Calculated properties

crystal  space group  case  functional  remark  result  observed
Ga4Se3S  P63mc  -  r2SCAN+D4  -  V/N 24 Å3/atom  -
IrV2Ti8  C2/m  -  r2SCAN  -  N(EF) 0.78 per eV per atom  -
Cs3NaZn2H8  P-3m1  -  r2SCAN with spin–orbit coupling  -  spin-splitting energy ΔE (VB) 0.00 meV; VB spin-splitting coefficient α 0.00 eV Å; conduction-band spin splitting 0.00 meV; spin-splitting coefficient αCB 0.00 eV Å  -
CuBaSi  P213  -  r2SCAN  -  R at λ = 450 nm 52 %; R at λ = 550 nm 51 %; R at λ = 633 nm 44 %; R at λ = 650 nm 43 %  -
Ga-1212 GaCu2EuSr2O7  -  -  r2SCAN+U  -  absolute value of the nuclear quadrupole coupling constant of copper 56.7 MHz; frequency of the uppermost Cu NQR line 28.4 MHz; zz component of the Ga electric-field-gradient tensor in its principal axis system -9.25 ×10²¹ V/m²; asymmetry parameter of the electric field gradient at Ga 0.16; absolute value of the nuclear quadrupole coupling constant of gallium 38.3 MHz; frequency of the uppermost Ga NQR line 19.2 MHz  -
VSc3O4Cl4  Fmm2  -  HSE06+D3(BJ)  doubtful  harmonic average of the effective mass of holes over crystal directions 5.035 m0  -
W3Co2Al3  P-62m  -  optB88-vdW  -  V/N 15 Å3/atom  -
Ba6Ag5  Immm  -  r2SCAN  -  color coordinate L* 60; a* coordinate in CIELAB color space -1; colour coordinate b* -22; CIELAB chroma C* 22  -
Cu4Ni3Ge2  P-62m  -  r2SCAN  -  Drude plasma energy ħΩ_p 4.07 eV; square root of the mean-square Fermi velocity 4.62 ×10⁵ m/s; resistivity–mean free path product (ρλ) 16.0 ×10⁻¹⁶ Ω m²; lowest Drude plasma frequency 3.97 eV; max. plasma freq. 4.27 eV; product of bulk resistivity and mean free path (ρ0λ) along the optimal axis 13.2 ×10⁻¹⁶ Ω m²  -
CoRu7  Fm-3m  -  MACE-MPA-0 (machine-learned potential)  -  VRH shear modulus G 189.3 GPa; E_Hill 469.1 GPa; c11 476.2 GPa; c12 211.4 GPa; c44 240.5 GPa; νH 0.239  -
kieserite (MgSO4·H2O)  -  evaluated at temperature T = 300 K  r2SCAN  -  cubic-to-harmonic force ratio in percent at classical thermal displacements 15  -
silver cyanide (AgCN)  P6mm  -  SevenNet-l3i5+D3(BJ) (machine-learned potential)  without LO-TO splitting  highest-frequency Γ mode without LO–TO splitting 2305 cm^-1  AgCN (R3m): highest zone-centre phonon = 2164 cm⁻¹ (powder, infrared spectroscopy)